DFT results

Q: What does HSE06 give for Sc(OH)F2 (Pmc21)?
A: The calculated smallest valence-to-conduction band separation at the same k-point is 7.46 eV.

Q: What does r2SCAN give for SSe7W4 (P3m1)?
A: The calculated direct band gap is 1.213 eV.

Q: What does a calculation of effective masses (r2SCAN on HSE06's structure, without spin-orbit coupling) give for defect chalcopyrite HgGa2S4 (I-4)?
A: The r2SCAN-calculated average mh* is 1.30 m_e, the electron density-of-states effective mass is 0.22 m_e, the minimum directional electron effective mass is 0.20 m_e, the electron effective mass in the heaviest direction is 0.28 m_e, the energy separation to the next conduction band at the CBM is 1.98 eV and the hole DOS mass is 4.47 m_e.

Task: estimate the r2SCAN+U result for CoMnO6Ti2 (P1).
Answer: ρ 4.76 g/cm^3

Q: What does r2SCAN+rVV10 give for InLiMg3Te4 (P3m1)?
A: The total magnetic moment per atom is 0.00 Bohr magnetons per atom.

Task: estimate the PBEsol result for AlB2-type B2Ti (P6/mmm) (+2.4% strain applied along the [1-100] axis).
Answer: softest optical mode frequency at q = 0 (negative if unstable) 501.8 1/cm, electron-phonon mass enhancement parameter λ 0.104 and mean free path of electrons at 300 K 42.28 nm

Task: estimate the PBEsol+U+V (U and V by linear response) result for BeCl4Mn (Pc) (element: Mn).
Answer: largest atomic magnetic moment from PBEsol+U+V 4.38 μ_B

Task: estimate the r2SCAN result for AsBa2Mn4P3 (P4mm).
Answer: calculated smallest valence-to-conduction band separation at the same k-point 0.57 eV

Q: What does PBEsol give for cubic GaSb (remark: doubtful)?
A: The C11 is 70.17 GPa and the C12 is 31.16 GPa.
When GaSb (F-43m) is measured, the C11 is 88 GPa and the C12 is 40.4 GPa (cubic, 298 K).

Task: estimate the rev-vdW-DF2 result for CuHg2O4Tl (I4/m).
Answer: ρ 8.92 g/cm^3 and formation energy ΔEcp relative to the most competing phases 136 meV per atom

Task: estimate the PBE result for AsCuNa (P6_3/mmc).
Answer: ρ 4.26 g/cm^3, formation energy ΔEcp relative to the most competing phases 67 meV per atom, cohesion energy 2.74 eV/atom and electronic density of states at the Fermi level N(EF) 0.71 per eV per atom

Q: What does WC give for PtSi (Pmma)?
A: The density of states N(E) averaged over approximately EF ± 0.2 eV is 0.371 states/eV per atom.

Task: estimate the LDA result for AlB2N3 (Imm2).
Answer: average electron effective mass 0.40 m_e

Task: estimate the rSCAN result for wurtzite AsB (P6_3mc).
Answer: average electron effective mass 0.31 m_e

Q: What does r2SCAN give for BaMoO4 (P-6)?
A: The V/N is 20.4 A^3/atom.
In experiments on BaMoO4 (I41/a), the volume is 16.67 Å³/atom (298 K, diffraction).

Q: What does r2SCAN+rVV10 give for Cl4CuRb2 (P2_1/c)?
A: The ρ is 3.05 g/cm^3, the formation energy ΔEcp relative to the most competing phases is 51 meV per atom and the cohesion energy is 3.22 eV/atom.